First-principles data

Compound, Space group, System, Theory, Remark, Result, experiment
RbLuS2, #166, -, PET-OMAD-S (machine-learned potential), -, average volume per atom 25 Å³/atom, "volume = 26.25 Å³/atom (293 K, diffraction)"
CaGa4, #12, -, r2SCAN meta-GGA, -, magnetic moment per atom 0.0 Bohr magnetons per atom, -
Fe, #225, -, DFT (PBE), doubtful, D(E) averaged from about 0.2 eV below to about 0.2 eV above EF 1.706 states/eV per atom; mean Fermi speed 3.597 10⁵ m/s, -
SnBiSbS4, -, "free-standing 2D crystal, 180°-twisted bilayer, S-on-S stacking", PBE0@PBE, doubtful, electron affinity (EA) 4.7 eV, -
TiNbB4, #191, -, r2SCAN meta-GGA, -, average volume per atom 9 Å³/atom, -
Sr2Ca2Fe4O11, #5, -, r2SCAN+U, -, magnetic moment per atom 0.0 Bohr magnetons per atom, -
CdPtO3, #182, -, HSE06 hybrid DFT, -, calculated lowest direct bandgap 2.79 eV; mass density 8.83 g/cc, -
LuAlO3, P63/mmc, -, r2SCAN meta-GGA, -, magnetic moment per atom 0.0 Bohr magnetons per atom, -
RbNbN2, #122, -, DFT (PBE), -, ΔHf -0.8 eV per atom, -
L12 ScAl3, #221, at a pressure of 5 GPa, DFT-LDA, -, lowest ω_opt(Γ) (< 0 if imaginary) 263.5 cm⁻¹, -
Na3LuI6, #5, -, HSE06 hybrid DFT, -, calculated energy band gap 4.4 eV, -
ordered YSb0.5P0.5, #123, -, PET-OMAD-S (machine-learned potential), -, bulk modulus K 75 GPa, -
MgO, -, -, DFT (PBE), -, calculated energy band gap 4.5 eV, "band gap = 7.5 eV (rocksalt, approximate value)"
YAsP4, #11, -, r2SCAN meta-GGA, -, average volume per atom 21 Å³/atom, -
alpha-MoB2, P6/mmm, at 8 GPa, PET-MAD-S 1.6 (machine-learned potential), without LO-TO splitting, highest optical phonon frequency at Γ 881 cm⁻¹, -
α-Ti, P63/mmc, -1.6% biaxial strain in the (0001) plane, GFN1-xTB (tight binding), -, lowest ω_opt(Γ) (< 0 if imaginary) 149.8 cm⁻¹, -
LiPH2, #70, -, r2SCAN+rVV10, -, ΔHf -0.3 eV per atom, -
NiMnSe2, #160, -, r2SCAN meta-GGA, -, mass density 5.15 g/cc; cohesion energy 3.78 eV per atom; D(EF) 0.462 per eV per atom, -
RbFe2O4, #82, -, r2SCAN meta-GGA, -, calculated energy band gap 0.2 eV, -
Cs2Rb2ZnP2, #166, -, HSEsol, -, calculated lowest direct bandgap 1.64 eV; mass density 3.39 g/cc; E_compound − E_competing phases 0 meV/atom, -
Li6OS2, Fm-3m, -, DFT (PBE), -, mass density 1.69 g/cc; E_compound − E_competing phases 183 meV/atom; cohesion energy 3.43 eV per atom, -
TiS2, #164, "free-standing 2D crystal, 5 layers thick", optB88-vdW, -, cleavage energy 0.5 J/m², -
LaPtSi, #109, -, r2SCAN+rVV10, -, magnetic moment per atom 0.0 Bohr magnetons per atom, -
Hf2ZrSnSe8, #160, -, DFT (PBE), -, ΔHf -0.8 eV per atom, -
TiRhP, F-43m, -, r2SCAN meta-GGA, -, ΔHf -1.1 eV per atom, -
BaSn2O2(OH)2, #11, -, r2SCAN+rVV10, -, layer exfoliation energy 33.2 meV/Å², -
AuAgIn, #216, -, DFT (PBEsol), -, bulk modulus K 89 GPa, -
AlAs, -, uniaxial strain ε = +1.6% along [001], DFT (PBEsol), -, lowest ω_opt(Γ) (< 0 if imaginary) 350.3 cm⁻¹; direction-averaged lattice contribution to the thermal conductivity at 300 K 72.92 W/(m·K); κ_lat ⊥ c at 300 K 71.93 W/(m·K); lattice thermal conductivity in the c direction at 300 K 74.90 W/(m·K); Tr(κL)/3 at 300 K with zero isotopic mass variance 72.92 W/(m·K), "unstrained AlAs (F-43m): thermal conductivity = 98 W/(m K) (300 K), thermal conductivity = 84 W/(m K) (bulk, approximate value); unstrained AlAs (zincblende, F-43m): thermal conductivity = 91 W/(m K) (298 K)"
La3(B3O6)(BH4)2(BO3)(OH), #6, -, HSE06 hybrid DFT, -, average volume per atom 13 Å³/atom, -
Ni6Ge2Si, #189, -, r2SCAN meta-GGA, -, bulk modulus K 186 GPa, -
K2CdCl4, #139, -, r2SCAN meta-GGA, -, mass density 2.623 g/cc; mean nearest-neighbour (NN) spacing 2.726 Å; a 5.194 Å; c-axis lattice parameter 15.60 Å; average distance from the K site to its 9 nearest neighbors 3.482 Å, -
KOH·5H2O, #35, -, r2SCAN+rVV10, -, mass density 1.86 g/cc; E_compound − E_competing phases 23 meV/atom, -